Computed values

Q: What does DFT (r2SCAN) give for beta-Si3N4 (space group P63/m)?
A: The lowest optical phonon at the zone centre (negative if imaginary) is 185.2 cm⁻¹, the mean lattice thermal conductivity at 300 K is 197.3 W/(m K), the lattice thermal conductivity across the c axis at 300 K is 136.6 W/(m K), the lattice thermal conductivity along the c axis at 300 K is 318.7 W/(m K) and the mean lattice thermal conductivity at 300 K with a single isotope of each element is 207.7 W/(m K).
In the lab, it shows a thermal conductivity of 30 W/(m K) (ceramic, hot-pressed, average of commercial grades), a thermal conductivity of 69 W/(m K) (in the basal plane, 300 K) and a thermal conductivity of 180 W/(m K) (β, single crystal, along c, single grain within a sintered ceramic, thermoreflectance microscopy).

Task: estimate the r²SCAN+SOC result for valence-band holes in tetragonal ordered Mg₀.₂₅Zn₀.₇₅S (space group I4̄2m, No. 121).
Answer: Seebeck coefficient at 900 K (doping 1e+18 per cm³) 763 μV/K, Seebeck coefficient at 900 K (doping 1e+19 per cm³) 565 μV/K, Seebeck coefficient at 900 K (doping 1e+20 per cm³) 368 μV/K and Seebeck coefficient at 900 K (doping 1e+21 per cm³) 181 μV/K

Task: estimate the r²SCAN+rVV10 result for orthorhombic Cd₄BeTe₅ (space group Imm2, No. 44).
Answer: formation energy -0.48 eV/atom

Task: estimate the DFT (r2SCAN) result for tetragonal BaNdCuO₂(BO₃) (space group P4bm, No. 100).
Answer: volume 12.7 Å³/atom

Task: estimate the r²SCAN+U result for monoclinic V₂O₃F₃ (space group C2, No. 5).
Answer: electron mass (at 5° from [10−1]) 1.8 m_e, electron mass (at 7° from [101]) 5.6 m_e and electron mass (along b) 6.0 m_e

Task: estimate the DFT (r2SCAN) result for monoclinic PdAs₂ (space group C2/c, No. 15).
Answer: energy above hull 14 meV/atom, cohesive energy 3.61 eV/atom and density 7.12 g/cm³
Experiment gives PdAs2 (pyrite, Pa-3) a density of 7.94 g/cm³ (298 K).

Task: estimate the DFT (r2SCAN) result for tetragonal Y₅ZnSe₄ (space group I4/m, No. 87).
Answer: unscreened plasma energy of free electrons 2.55 eV, least unscreened plasma energy over polarisations 2.47 eV, lowest plasmon 15.50 eV, plasmonic quality −ε1/ε2 at 633 nm 0.11, sunlight absorbed by an opaque piece 54 % and daylight through a 10 nm film 49 %

Q: What does SevenNet-0+D3(BJ) (machine-learned potential) give for RbAgSiCl6 (space group P312)?
A: The volume is 28.5 Å³/atom.